Calculated properties

## Sr₂Re₆S₁₁ in No. 167
r2SCAN results
remark: without LO-TO splitting
highest zone-center phonon frequency: 445 cm-1

## YCrO4 in I41/a
r²SCAN+U results
remark: without LO-TO splitting
highest zone-center phonon frequency: 832 cm-1
observed: YCrO4 (I41/amd): highest zone-centre phonon 863.1 cm⁻¹ (powder, Raman)

## Pb₃Sn₃S₂Se₄ in No. 164, +0.75% uniaxial strain along [1-100]
SG4 results
remark: without LO-TO splitting
highest zone-center phonon frequency: 225 cm-1

## Sb3GaS3Se3 in R3
LDA results
remark: without LO-TO splitting
highest zone-center phonon frequency: 280 cm-1

## MgZnO₂ in No. 12, at 5 GPa
PBEsol results
remark: without LO-TO splitting
highest zone-center phonon frequency: 552 cm-1

## RbIn₃Cr₂O₈(OH)₆ in No. 166
r2SCAN results
remark: without LO-TO splitting
highest zone-center phonon frequency: 3623 cm-1

## CdSb₂ in No. 98
r²SCAN+rVV10 results
remark: without LO-TO splitting
highest zone-center phonon frequency: 181 cm-1

## B20 FeGe in P213
r2SCAN results
remark: without LO-TO splitting
highest zone-center phonon frequency: 285 cm-1
observed: highest zone-centre phonon 290 cm⁻¹ (cubic B20, single crystal, far-infrared reflectivity)

## lanthanum gadolinium oxide in No. 62
r2SCAN results
remark: has imaginary modes; without LO-TO splitting
highest zone-center phonon frequency: 597 cm-1

## Ir₃Zn in No. 123
SevenNet-l3i5 (machine-learned potential) results
remark: without LO-TO splitting
highest zone-center phonon frequency: 177 cm-1

## Ag₂InAlO₄ in No. 164
r2SCAN results
remark: without LO-TO splitting
highest zone-center phonon frequency: 701 cm-1

## Ti₅Cu₆Al in No. 71
MACE-MPA-0 (machine-learned potential) results
remark: without LO-TO splitting
highest zone-center phonon frequency: 292 cm-1

## Ca3Hf2S7 in I4/mmm
PET-OMat-S (machine-learned potential) results
remark: without LO-TO splitting
highest zone-center phonon frequency: 404 cm-1

## Co₃Ni₃Pt₂ in No. 160
PET-OMat-S (machine-learned potential) results
remark: without LO-TO splitting
highest zone-center phonon frequency: 222 cm-1

## Pd₃Ag in No. 221
HSE06 results
remark: without LO-TO splitting
highest zone-center phonon frequency: 208 cm-1

## Pb₃SeTe₂ in No. 164
PET-OMat-S (machine-learned potential) results
remark: without LO-TO splitting
highest zone-center phonon frequency: 125 cm-1